Simulation summary

## ordered Sc0.125Al0.875N (space group No. 8)
DFT (r2SCAN) results
equilibrium volume at room temperature: 10.97 Å³/atom
mass density at room temperature: 3.27 g/cm³
static bulk modulus B0: 198 GPa
volumetric elastic modulus at 0 K: 193 GPa
volumetric elastic modulus at room temperature: 193 GPa
constant-pressure heat capacity at room temperature: 31.4 J/(mol K)

## sulvanite-type copper tantalum sulfide (Cu3TaS4)
DFT (r2SCAN) results
equilibrium volume at room temperature: 21.03 Å³/atom
mass density at room temperature: 4.93 g/cm³
static bulk modulus B0: 42 GPa
volumetric elastic modulus at 0 K: 42 GPa
volumetric elastic modulus at room temperature: 40 GPa
constant-pressure heat capacity at room temperature: 183.2 J/(mol K)

## In6IrO12 (space group R-3)
DFT (r2SCAN) results
equilibrium volume at room temperature: 12.36 Å³/atom
mass density at room temperature: 7.59 g/cm³
static bulk modulus B0: 170 GPa
volumetric elastic modulus at 0 K: 166 GPa
volumetric elastic modulus at room temperature: 164 GPa
constant-pressure heat capacity at room temperature: 376 J/(mol K)

## Ag4(SO4)Te (space group No. 198)
DFT (r2SCAN) results
equilibrium volume at room temperature: 16.98 Å³/atom
mass density at room temperature: 6.41 g/cm³
static bulk modulus B0: 44 GPa
volumetric elastic modulus at 0 K: 43 GPa
volumetric elastic modulus at room temperature: 40 GPa
constant-pressure heat capacity at room temperature: 204 J/(mol K)

## monoclinic indium niobate (InNbO4)
DFT (r2SCAN) results
equilibrium volume at room temperature: 12.19 Å³/atom
mass density at room temperature: 6.17 g/cm³
static bulk modulus B0: 182 GPa
volumetric elastic modulus at 0 K: 178 GPa
volumetric elastic modulus at room temperature: 177 GPa
constant-pressure heat capacity at room temperature: 114.6 J/(mol K)
measured: volume 11.96 Å³/atom (diffraction), bulk modulus 179 GPa (powder, synchrotron X-ray diffraction under pressure)

## kagome-staircase nickel orthovanadate (Ni3V2O8)
r²SCAN+U results
equilibrium volume at room temperature: 10.81 Å³/atom
mass density at room temperature: 4.80 g/cm³
static bulk modulus B0: 142 GPa
volumetric elastic modulus at 0 K: 139 GPa
volumetric elastic modulus at room temperature: 137 GPa
constant-pressure heat capacity at room temperature: 242 J/(mol K)
measured: volume 10.70 Å³/atom (299 K, diffraction), density 4.86 g/cm³ (powder, X-ray density, X-ray and neutron diffraction), bulk modulus 139 GPa (kagome staircase, orthorhombic, 298 K, third-order Birch-Murnaghan fit, hydrostatic data up to 7.6 GPa, synchrotron powder XRD)

## α-zinc pyrovanadate (Zn2V2O7)
DFT (r2SCAN) results
equilibrium volume at room temperature: 13.24 Å³/atom
mass density at room temperature: 3.93 g/cm³
static bulk modulus B0: 52 GPa
volumetric elastic modulus at 0 K: 52 GPa
volumetric elastic modulus at room temperature: 52 GPa
constant-pressure heat capacity at room temperature: 205 J/(mol K)
measured: bulk modulus 58 GPa (powder, synchrotron XRD under pressure); Zn2V2O7 (C2/m): volume 12.71 Å³/atom (diffraction)

## orthorhombic molybdenum digermanide (MoGe2)
DFT (r2SCAN) results
equilibrium volume at room temperature: 15.84 Å³/atom
mass density at room temperature: 8.43 g/cm³
static bulk modulus B0: 171 GPa
volumetric elastic modulus at 0 K: 168 GPa
volumetric elastic modulus at room temperature: 165 GPa
constant-pressure heat capacity at room temperature: 69.9 J/(mol K)
measured: volume 15.65 Å³/atom (diffraction); MoGe2 (β, MoSi2 type, I4/mmm): density 8.91 g/cm³ (X-ray)

## vaesite (nickel disulfide) (NiS2)
DFT (r2SCAN) results
equilibrium volume at room temperature: 15.59 Å³/atom
mass density at room temperature: 4.36 g/cm³
static bulk modulus B0: 94 GPa
volumetric elastic modulus at 0 K: 92 GPa
volumetric elastic modulus at room temperature: 89 GPa
constant-pressure heat capacity at room temperature: 66.6 J/(mol K)
measured: volume 15.32 Å³/atom (295 K, diffraction), density 4.46 g/cm³ (vaesite, Ni-saturated phase, X-ray lattice data), bulk modulus 109 GPa (vaesite, linear P-V fit to 4 GPa, static compression), heat capacity 70.6 J/(mol K) (298 K)

## ZnAl4As4Se (space group R3m)
DFT (r2SCAN) results
equilibrium volume at room temperature: 23.01 Å³/atom
mass density at room temperature: 3.98 g/cm³
static bulk modulus B0: 73 GPa
volumetric elastic modulus at 0 K: 72 GPa
volumetric elastic modulus at room temperature: 72 GPa
constant-pressure heat capacity at room temperature: 224 J/(mol K)

## OI-hafnia (HfO2)
DFT (r2SCAN) results
equilibrium volume at room temperature: 11.14 Å³/atom
mass density at room temperature: 10.46 g/cm³
static bulk modulus B0: 240 GPa
volumetric elastic modulus at 0 K: 236 GPa
volumetric elastic modulus at room temperature: 234 GPa
constant-pressure heat capacity at room temperature: 57.3 J/(mol K)
measured: volume 11.04 Å³/atom (diffraction), bulk modulus 220 GPa (at room temperature, by x-ray diffraction under pressure); HfO2 (phase not stated): density 10.2 g/cm³, heat capacity 60.25 J/(mol K) (298.15 K)

## Cu3Au-type TiPt3
DFT (r2SCAN) results
equilibrium volume at room temperature: 15.21 Å³/atom
mass density at room temperature: 17.28 g/cm³
static bulk modulus B0: 258 GPa
volumetric elastic modulus at 0 K: 255 GPa
volumetric elastic modulus at room temperature: 248 GPa
constant-pressure heat capacity at room temperature: 98.8 J/(mol K)
measured: volume 14.80 Å³/atom (diffraction)

## ordered Ga0.75Al0.25N (space group No. 8)
DFT (r2SCAN) results
equilibrium volume at room temperature: 11.23 Å³/atom
mass density at room temperature: 5.40 g/cm³
static bulk modulus B0: 201 GPa
volumetric elastic modulus at 0 K: 196 GPa
volumetric elastic modulus at room temperature: 195 GPa
constant-pressure heat capacity at room temperature: 34.0 J/(mol K)

## V3B2 (space group No. 127)
DFT (r2SCAN) results
equilibrium volume at room temperature: 9.86 Å³/atom
mass density at room temperature: 5.88 g/cm³
static bulk modulus B0: 269 GPa
volumetric elastic modulus at 0 K: 263 GPa
volumetric elastic modulus at room temperature: 261 GPa
constant-pressure heat capacity at room temperature: 91.5 J/(mol K)
measured: volume 10.02 Å³/atom (diffraction), density 5.75 g/cm³ (tetragonal, theoretical density)

## YSc3O6 (space group No. 206)
DFT (r2SCAN) results
equilibrium volume at room temperature: 12.75 Å³/atom
mass density at room temperature: 4.16 g/cm³
static bulk modulus B0: 175 GPa
volumetric elastic modulus at 0 K: 171 GPa
volumetric elastic modulus at room temperature: 169 GPa
constant-pressure heat capacity at room temperature: 196 J/(mol K)

## Y3TaO7 (space group No. 20)
DFT (r2SCAN) results
equilibrium volume at room temperature: 13.39 Å³/atom
mass density at room temperature: 6.31 g/cm³
static bulk modulus B0: 142 GPa
volumetric elastic modulus at 0 K: 140 GPa
volumetric elastic modulus at room temperature: 138 GPa
constant-pressure heat capacity at room temperature: 218 J/(mol K)
measured: volume 13.17 Å³/atom (diffraction)

## In4GeS4 (space group Pa-3)
DFT (r2SCAN) results
equilibrium volume at room temperature: 26.07 Å³/atom
mass density at room temperature: 4.67 g/cm³
static bulk modulus B0: 33 GPa
volumetric elastic modulus at 0 K: 32 GPa
volumetric elastic modulus at room temperature: 32 GPa
constant-pressure heat capacity at room temperature: 208.8 J/(mol K)
measured: volume 24.75 Å³/atom (diffraction)

## wurtzite-derived Mg2PN3
DFT (r2SCAN) results
equilibrium volume at room temperature: 10.90 Å³/atom
mass density at room temperature: 3.09 g/cm³
static bulk modulus B0: 159 GPa
volumetric elastic modulus at 0 K: 155 GPa
volumetric elastic modulus at room temperature: 154 GPa
constant-pressure heat capacity at room temperature: 95.4 J/(mol K)
measured: volume 10.87 Å³/atom (diffraction)

## chalcopyrite ZnSnAs2 (space group I-42d)
r²SCAN+rVV10 results
equilibrium volume at room temperature: 25.14 Å³/atom
mass density at room temperature: 5.51 g/cm³
static bulk modulus B0: 65 GPa
volumetric elastic modulus at 0 K: 64 GPa
volumetric elastic modulus at room temperature: 63 GPa
constant-pressure heat capacity at room temperature: 94.8 J/(mol K)
measured: volume 25.04 Å³/atom (diffraction), density 5.53 g/cm³ (298 K, pycnometry), heat capacity 96.4 J/(mol K)

## LaCoIn5 (space group No. 123)
DFT (r2SCAN) results
equilibrium volume at room temperature: 23.94 Å³/atom
mass density at room temperature: 7.65 g/cm³
static bulk modulus B0: 63 GPa
volumetric elastic modulus at 0 K: 62 GPa
volumetric elastic modulus at room temperature: 59 GPa
constant-pressure heat capacity at room temperature: 177.8 J/(mol K)

## TaW7 (space group No. 123)
DFT (r2SCAN) results
equilibrium volume at room temperature: 16.19 Å³/atom
mass density at room temperature: 18.82 g/cm³
static bulk modulus B0: 305 GPa
volumetric elastic modulus at 0 K: 303 GPa
volumetric elastic modulus at room temperature: 301 GPa
constant-pressure heat capacity at room temperature: 192.0 J/(mol K)

## Cu2InGaSe4 (space group No. 82)
DFT (r2SCAN) results
equilibrium volume at room temperature: 23.40 Å³/atom
mass density at room temperature: 5.57 g/cm³
static bulk modulus B0: 65 GPa
volumetric elastic modulus at 0 K: 64 GPa
volumetric elastic modulus at room temperature: 63 GPa
constant-pressure heat capacity at room temperature: 192.0 J/(mol K)

## vanadium monosulfide (VS) (space group No. 63)
DFT (r2SCAN) results
equilibrium volume at room temperature: 15.86 Å³/atom
mass density at room temperature: 4.35 g/cm³
static bulk modulus B0: 96 GPa
volumetric elastic modulus at 0 K: 94 GPa
volumetric elastic modulus at room temperature: 92 GPa
constant-pressure heat capacity at room temperature: 44.8 J/(mol K)
measured: VS (P63/mmc): volume 14.21 Å³/atom (diffraction); VS (phase not stated): density 4.89 g/cm³ (specific gravity)

## LuWO4 (space group No. 13)
r²SCAN+U results
equilibrium volume at room temperature: 11.90 Å³/atom
mass density at room temperature: 9.84 g/cm³
static bulk modulus B0: 174 GPa
volumetric elastic modulus at 0 K: 169 GPa
volumetric elastic modulus at room temperature: 165 GPa
constant-pressure heat capacity at room temperature: 115.8 J/(mol K)

## Zr8C4O (space group No. 115)
DFT (r2SCAN) results
equilibrium volume at room temperature: 15.97 Å³/atom
mass density at room temperature: 6.35 g/cm³
static bulk modulus B0: 165 GPa
volumetric elastic modulus at 0 K: 162 GPa
volumetric elastic modulus at room temperature: 161 GPa
constant-pressure heat capacity at room temperature: 274 J/(mol K)

## La2Zn6Ge3 (space group P-62m)
DFT (r2SCAN) results
equilibrium volume at room temperature: 19.48 Å³/atom
mass density at room temperature: 6.88 g/cm³
static bulk modulus B0: 82 GPa
volumetric elastic modulus at 0 K: 80 GPa
volumetric elastic modulus at room temperature: 77 GPa
constant-pressure heat capacity at room temperature: 273 J/(mol K)
measured: volume 19.41 Å³/atom (diffraction)

## Co2VSi (space group Fm-3m)
DFT (r2SCAN) results
equilibrium volume at room temperature: 11.26 Å³/atom
mass density at room temperature: 7.26 g/cm³
static bulk modulus B0: 241 GPa
volumetric elastic modulus at 0 K: 236 GPa
volumetric elastic modulus at room temperature: 232 GPa
constant-pressure heat capacity at room temperature: 91.2 J/(mol K)

## 9R-barium manganite (BaMnO3) (space group No. 166)
r²SCAN+U results
equilibrium volume at room temperature: 13.16 Å³/atom
mass density at room temperature: 6.06 g/cm³
static bulk modulus B0: 117 GPa
volumetric elastic modulus at 0 K: 113 GPa
volumetric elastic modulus at room temperature: 110 GPa
constant-pressure heat capacity at room temperature: 99.5 J/(mol K)
measured: volume 12.93 Å³/atom (diffraction); BaMnO3 (β, hexagonal, P63/mmc): density 6.11 g/cm³ (X-ray density)

## anosovite-type tantalum(V) nitride (Ta3N5)
DFT (r2SCAN) results
equilibrium volume at room temperature: 12.88 Å³/atom
mass density at room temperature: 9.88 g/cm³
static bulk modulus B0: 259 GPa
volumetric elastic modulus at 0 K: 254 GPa
volumetric elastic modulus at room temperature: 252 GPa
constant-pressure heat capacity at room temperature: 145.6 J/(mol K)
measured: volume 12.73 Å³/atom (diffraction), density 9.85 g/cm³

## CaAl2Si2 (space group No. 164)
DFT (r2SCAN) results
equilibrium volume at room temperature: 21.33 Å³/atom
mass density at room temperature: 2.34 g/cm³
static bulk modulus B0: 66 GPa
volumetric elastic modulus at 0 K: 64 GPa
volumetric elastic modulus at room temperature: 63 GPa
constant-pressure heat capacity at room temperature: 111.5 J/(mol K)
measured: volume 21.11 Å³/atom (diffraction)

## antiperovskite Sr3SnO (space group Pm-3m)
r²SCAN+rVV10 results
equilibrium volume at room temperature: 27.26 Å³/atom
mass density at room temperature: 4.84 g/cm³
static bulk modulus B0: 51 GPa
volumetric elastic modulus at 0 K: 50 GPa
volumetric elastic modulus at room temperature: 48 GPa
constant-pressure heat capacity at room temperature: 121.0 J/(mol K)
measured: density 4.78 g/cm³ (perovskite type)

## rock salt hafnium mononitride (HfN)
DFT (r2SCAN) results
equilibrium volume at room temperature: 11.69 Å³/atom
mass density at room temperature: 13.67 g/cm³
static bulk modulus B0: 282 GPa
volumetric elastic modulus at 0 K: 276 GPa
volumetric elastic modulus at room temperature: 273 GPa
constant-pressure heat capacity at room temperature: 41.0 J/(mol K)
measured: volume 11.53 Å³/atom (diffraction), density 13.8 g/cm³, bulk modulus 306 GPa (rock salt, from single-crystal elastic constants), heat capacity 40.4 J/(mol K)